compound	symmetry	system	method	result	expt.
ScCo₂Sn	Fm-3m, No. 225	double counting: fixed, bands: pbesol, kelvin: 600	PBEsol+DMFT at 600 K with a fixed double counting, paramagnetic	DMFT-calculated electronic gap of the paramagnet 0.0 eV; DMFT mass enhancement 2.12; DMFT-calculated electronic heat capacity coefficient per f.u. 39.4 mJ/(mol K²); max. long-lived local moment m_z (DMFT, PM phase) 0.51 μ_B; largest DMFT instantaneous on-site magnetic moment (z component) 1.44 μ_B	-
YNi₅Zn₇	Imm2, No. 44	-	r²SCAN+DMFT at 600 K with a fixed double counting, paramagnetic	DMFT-calculated electronic gap of the paramagnet 0.0 eV; DMFT mass enhancement 1.18; DMFT-calculated electronic heat capacity coefficient per f.u. 16.5 mJ/(mol K²); largest DMFT instantaneous on-site magnetic moment (z component) 0.95 μ_B; max. long-lived local moment m_z (DMFT, PM phase) 0.06 μ_B	-
Nb12MnIr3	Fm-3	double counting: fixed, bands: r2scan, kelvin: 600	r²SCAN+DMFT at 600 K with a fixed double counting, paramagnetic	DMFT-calculated electronic gap of the paramagnet 0.0 eV; DMFT mass enhancement 1.12; DMFT-calculated electronic heat capacity coefficient per f.u. 20.3 mJ/(mol K²); max. long-lived local moment m_z (DMFT, PM phase) 0.40 μ_B; largest DMFT instantaneous on-site magnetic moment (z component) 2.14 μ_B	-
MgMnGe	P4/nmm, No. 129	-	r²SCAN+DMFT at 600 K with a fixed double counting, paramagnetic	DMFT-calculated electronic gap of the paramagnet 0.0 eV	-
Mn₃AlC	Pm-3m, No. 221	j: 0.66, double counting: fixed, bands: r2scan, kelvin: 600	r²SCAN+DMFT at 600 K with J = 0.66 eV and a fixed double counting, paramagnetic	DMFT-calculated electronic gap of the paramagnet 0.0 eV; largest DMFT instantaneous on-site magnetic moment (z component) 2.27 μ_B	-
Y₂MoFe₃	R-3m, No. 166	double counting: fixed, bands: r2scan, kelvin: 600	r²SCAN+DMFT at 600 K with a fixed double counting, paramagnetic	DMFT-calculated electronic gap of the paramagnet 0.0 eV	-
CrRu2	Cmcm	double counting: fixed, bands: pbesol, kelvin: 600	PBEsol+DMFT at 600 K with a fixed double counting, paramagnetic	DMFT-calculated electronic gap of the paramagnet 0.0 eV; DMFT mass enhancement 1.40; DMFT-calculated electronic heat capacity coefficient per f.u. 11.4 mJ/(mol K²); max. long-lived local moment m_z (DMFT, PM phase) 0.70 μ_B; largest DMFT instantaneous on-site magnetic moment (z component) 2.23 μ_B	-
CoBi₃	P2₁/c, No. 14	-	r²SCAN+DMFT at 600 K with a fixed double counting, paramagnetic	DMFT-calculated electronic gap of the paramagnet 0.0 eV; DMFT mass enhancement 1.22; DMFT-calculated electronic heat capacity coefficient per f.u. 6.3 mJ/(mol K²); largest DMFT instantaneous on-site magnetic moment (z component) 1.38 μ_B; max. long-lived local moment m_z (DMFT, PM phase) 0.15 μ_B	CoBi3 (Pnma): band gap 0 eV (a metal, no gap)
CrRu	P6₃/mmc, No. 194	-	PBEsol+DMFT at 600 K with a fixed double counting, paramagnetic	DMFT-calculated electronic gap of the paramagnet 0.0 eV; DMFT mass enhancement 1.22; DMFT-calculated electronic heat capacity coefficient per f.u. 5.2 mJ/(mol K²); instantaneous local moment (DFT+DMFT) 1.947 μ_B; DMFT persistent local moment 0.18 μ_B	-
Fe₂PdSb₆	Pnnm, No. 58	double counting: fixed, kelvin: 600	PBEsol+DMFT at 600 K with a fixed double counting, paramagnetic	DMFT-calculated electronic gap of the paramagnet 0.0 eV; DMFT mass enhancement 2.30; DMFT-calculated electronic heat capacity coefficient per f.u. 35.4 mJ/(mol K²); max. long-lived local moment m_z (DMFT, PM phase) 0.72 μ_B; largest DMFT instantaneous on-site magnetic moment (z component) 1.77 μ_B	-